Simulation summary

Crystal; Symmetry; Case; Theory; Remark; Result; experiment
CuCrO4; #63; -; r2SCAN; doubtful: this method may have relaxed the cell to another structure than the given one; electronic DOS in a window of about ±0.4 eV centered on the Fermi energy 0.295 states/eV per atom; -
GaNbI8; #12; temperature: 600, bands: hse06, carriers: holes, doping: 19; AMSET without the carriers' screening of phonons (r2SCAN's bands fitted to HSE06's, with spin-orbit coupling); -; "AMSET hole drift mobility at T = 600 K 1 cm²/Vs; μh (AMSET, 600 K, second-best axis) 1 cm²/Vs; Fröhlich scattering fraction for holes in the impurity-free crystal at 600 K 92 %; polar optical phonon scattering rate of holes in the pure crystal at 600 K 343.3 per ps; hole drift mobility μ computed using AMSET at a carrier density of 10¹⁹ cm⁻³ and 600 K 1 cm²/Vs; σ (p = 10¹⁹ cm⁻³, 600 K, AMSET) 1 S/cm"; -
CsRbSe3; #36; -; HSE06; -; "computed direct band gap 1.80 eV; computed E_gap with SO coupling 1.68 eV"; -
murdochite-type Ni6MnO8; -; transition: Curie; r2SCAN+U linear response; -; Weiss temperature from linear-response exchange parameters -304 K; -
CaCu2O3; #51; -; r2SCAN+U; -; magnetization M 0.00 Bohr magnetons per atom; -
Ag2I2Cl5; #12; -; r2SCAN+rVV10; -; "ωp 1.68 eV; root-mean-square Fermi velocity 3.02 ×10⁵ m/s; ρ0λ product 53.7 ×10⁻¹⁶ Ω m²; smallest principal plasma frequency 0.17 eV; highest plasma frequency ωp in any direction 2.84 eV; ρλ product along the best axis 18.8 ×10⁻¹⁶ Ω m²"; -
Mn3AlTe6; #6; under 3 GPa pressure; PBEsol; -; magnetization M 0.92 Bohr magnetons per atom; -
a-In19.4Ga15.3Zn6.6O58.7; -; -; r2SCAN+rVV10; a learned potential made the glass; "Cahill–Pohl κ_min at room temperature 0.91 W/(m·K); Cahill-Pohl lower limit to the thermal conductivity at high T 1.0 W/(m·K); longitudinal speed of sound 4.92 km s⁻¹; transverse sound speed cT 2.50 km s⁻¹"; -
ordered RuSb1.5P0.5; #6; -; r2SCAN shifted to the HSE06 gap; -; "nb(589 nm) 4.47; n at 589 nm along the indicatrix axis 25° from the crystallographic c axis 4.80; refractive index n at 23° from [100] (λ = 589 nm) 5.06"; -
CdMgZn3O5; #1; -; r2SCAN; -; mean atomic volume 12.6 Å^3/atom; -
Mg2Co2Ga; #71; -; r2SCAN; -; magnetization M 0.00 Bohr magnetons per atom; -
LiPtAl2; #225; -; PBEsol; -; "unit-cell edge length a 6.037 Å; ρ_calc 7.728 g/cm³; nearest-neighbor distance averaged over all atoms 2.614 Å"; a = 5.991 Å (diffraction)